Computed values

- Sr2GaAlSe5 in Cmc21, Se vacancy, site 4a at 0 0.28 0.02: hybrid DFT (HSE06) (remark: further charges may be stable) (2+/0) CTL above the VBM 1.79 eV, (2+/0) CTL below the CBM 0.48 eV
- Ba-Pd-Ag compound Ba$_{2}$Pd$_{2}$Ag in C2/c, no. 15: DFT (r2SCAN) reflectivity (450 nm) 41 %, reflectivity (550 nm) 42 %, reflectivity (633 nm) 45 %, reflectivity (650 nm) 45 %
- ytterbium aluminum silicide (YbAl$_{2}$Si$_{2}$) in P-3m1, no. 164: DFT (r2SCAN) silicon 3p occupation number per atom 3.1, DOS-weighted average of E − E$_{F}$ over occupied Si 3p states -3.07 eV
- W-Ni-Ir compound WNi$_{2}$Ir in Pmmn, no. 59: DFT (r2SCAN) lightness (L*) 83, a* -1, CIELAB b* (+ yellow, − blue) -1, chroma (C*$_{ab}$) 1
- CaZr(AsO$_{4}$)$_{2}$ in I-4m2, no. 119, temperature: 300 K: DFT (r2SCAN) a-axis κ$_{ph}$ within one 100 nm crystallite 5.3 W m-1 K-1, κ$_{L}$ along b in a single 100 nm grain 5.3 W m-1 K-1, κ$_{L}$ along c in a single 100 nm grain 8.0 W m-1 K-1
- V-Mo compound V$_{8}$Mo in I4/mmm, no. 139: DFT (r2SCAN) net magnetic moment μ 0.0 μ_B/atom
- Ba$_{2}$Cu$_{2}$AsSbF$_{2}$ in P4mm, no. 99: SevenNet-l3i5 (machine-learned potential) volume per atom 22 Å³/atom
- Ti-Ag compound Ti$_{2}$Ag$_{3}$ in Cmcm, no. 63: EAM (force field) (remark: without LO-TO splitting) highest phonon wavenumber at q = 0 (without LO–TO splitting) 242 cm^-1
- CsSbPo$_{2}$ in P2$_{1}$/c, no. 14, Al incorporated on the Sb sublattice (Al$_{\mathrm{Sb}}$), in the growth regime where the defect forms most readily: r²SCAN+rVV10 with HSE06 band edges E$_{form}$ (E$_{F}$ at midgap) 0.46 eV
- Ca-Rh-Ga compound CaRhGa$_{4}$ in Pmma, no. 51: DFT (r2SCAN) volume per atom 18 Å³/atom
- Sc$_{6}$Sb$_{5}$Te in C2/m, no. 12: r²SCAN+rVV10 (remark: metallic, and in good metals electrons carry most of the heat) ratio of bulk modulus to shear modulus 1.64, speed of longitudinal sound waves 4.87 km/s, v$_{t}$ 2.82 km/s, average sound speed v$_{avg}$ 3.13 km/s, Debye temp. 319 K, amorphous limit of the lattice thermal conductivity 0.68 W m-1 K-1
- Ni3V2O8 in Cmce: hybrid DFT (HSE06) maximum absolute local magnetic moment on Ni (atomic-sphere integration) 1.70 Bohr magnetons [experiment: ordered moment 2.4 μB (single crystal, for Ni, 0.1 K, single-crystal neutron diffraction)]
- strontium copper chromium sulfide (SrCuCrS$_{3}$) in P2$_{1}$/m, no. 11: DFT (r2SCAN) ΔE to next VB (same spin) 0.00 eV
- Pt-Rh compound PtRh$_{2}$ in Cmcm, no. 63: DFT-PBEsol minimum optical phonon frequency ω$_{min}$ at the Γ point (imaginary modes negative) 103.8 cm^-1, EPC constant λ 0.597, electron mean free path at 300 K 3.540 nm
- bismuth neptunium chloride (BiNpCl$_{6}$) in R-3, no. 148: r²SCAN+rVV10 volume per atom 29 Å³/atom
- barium strontium yttrium oxide (BaSrY$_{4}$O$_{8}$) in Pmc2$_{1}$, no. 26: DFT (r2SCAN) peak center of the strongest Raman line 401 cm^-1, percent area of the most intense Raman band 9, scattering efficiency of the strongest Raman line 19 ×10⁻⁹ per cm per sr, total Raman efficiency S$_{tot}$ 200 ×10⁻⁹ per cm per sr, average high-frequency dielectric constant ε$_{∞}$ 3.93
- gallium iridium sulfide (GaIrS$_{3}$) in P2$_{1}$/m, no. 11, temperature: 300 K: r²SCAN+rVV10 force from third-order IFCs as % of that from second-order IFCs at classical thermal displacements 15, percentage contribution of four-phonon processes to the scattering of heat-carrying phonons 6, off-diagonal contribution to lattice thermal conductivity in percent 1
- yttrium cobalt platinum oxide (Y$_{2}$CoPtO$_{6}$) in P2$_{1}$/c, no. 14: r²SCAN+U computed electronic band gap 2.3 eV
- potassium thallium selenide (KTlSe$_{3}$) in P2$_{1}$/c, no. 14: DFT (r2SCAN) enthalpy of formation -0.6 eV per atom
- Ta-Mo-Fe compound Ta$_{3}$Mo$_{2}$Fe in P4/mmm, no. 123: DFT (r2SCAN) volume dependence of the magnetic moment, ∂ln m/∂ln V 3.12, hydrostatic bulk modulus 224 GPa
- potassium silver vanadium selenide (KAg$_{3}$VSe$_{4}$) in P-43m, no. 215: r²SCAN+rVV10 volume per atom 28 Å³/atom
- defect chalcopyrite HgGa$_{2}$Se$_{4}$ in I-4, no. 82, temperature: 300 K: r²SCAN+rVV10 phonon frequency at which cumulative κ$_{lat}$ reaches 50% of the total 22 cm^-1, phonon frequency at which cumulative κ$_{lat}$ reaches 90% of the total 69 cm^-1
- indium aluminum selenide (In$_{2}$AlSe$_{4}$) in I-42m, no. 121: r²SCAN+rVV10 indium electric field gradient (V$_{zz}$) 3.86 ×10²¹ V/m², EFG asymmetry (In) 0.00, In quadrupolar coupling magnitude 72.0 MHz, highest NQR transition frequency for In 12.0 MHz, aluminum electric field gradient (V$_{zz}$) 2.12 ×10²¹ V/m², EFG asymmetry (Al) 0.00
- copper indium telluride (CuInTe$_{2}$) in I-42d, no. 122, -3% strain applied along the [100] axis: PET-OMAD-S (machine-learned potential) minimum optical phonon frequency ω$_{min}$ at the Γ point (imaginary modes negative) 45.29 cm^-1
- lithium strontium rhenium nitride (LiSr$_{2}$ReN$_{4}$) in P2$_{1}$/m, no. 11: hybrid DFT (HSE06) electronic part of the relative permittivity (ε$_{el}$) 4.71, refr. index 2.17, birefringence 0.022, normal-incidence reflectivity from ε$_{∞}$ 0.136, α$_{el}$ 15.7 Å³ per formula unit
- Cd$_{6}$Zn$_{2}$Se$_{5}$Te$_{3}$ in P3m1, no. 156: DFT (r2SCAN) electron band mass 0.10 m_0
- SrMgSn in Pnma, (100) surface, slab: large: the study of adsorption in BEEF-vdW (on RPBE's structures) BEEF-vdW ensemble uncertainty in the H adsorption energy 0.19 eV
- sodium neptunium oxide (Na$_{3}$NpO$_{4}$) in Fmmm, no. 69: DFT (r2SCAN) mean Na on-site force constant 65 N/m, mean Np on-site force constant 519 N/m, mean O on-site force constant 142 N/m
- zirconium carbide (Zr$_{6}$C$_{5}$) in C2/m, no. 12: DFT-PBEsol density of states N(E) averaged over approximately E$_{F}$ ± 0.4 eV 0.284 states/eV per atom, G$_{Hill}$ 148.4 GPa, E$_{Hill}$ 355.7 GPa, polycrystalline Poisson's ratio ν (Hill average) 0.199, speed of sound (longitudinal, polycrystalline) 7.747 km/s, v$_{t}$ (polycrystal) 4.751 km/s
- V4WC4P in R-3m: PET-MAD-S 1.6 (machine-learned potential) c$_{44}$ 158.0 GPa, polycrystalline Poisson's ratio ν (Hill average) 0.265, speed of sound (longitudinal, polycrystalline) 7.630 km/s, v$_{t}$ (polycrystal) 4.312 km/s, elastic Debye temperature θ$_{D}$ 659.2 K
- rhombohedral GdCr$_{3}$(BO$_{3}$)$_{4}$: r²SCAN+U and HSE06 (remark: signs depend on the cell's orientation) piezoelectric coefficient d$_{11}$ -6.1 pC/N, piezoelectric coefficient d$_{14}$ 12.7 pC/N
- gallium aluminum telluride (Ga$_{2}$AlTe$_{3}$) in C2/m, no. 12: r²SCAN + spin-orbit coupling intrinsic carrier concentration at 900 K 1e+16 per cm³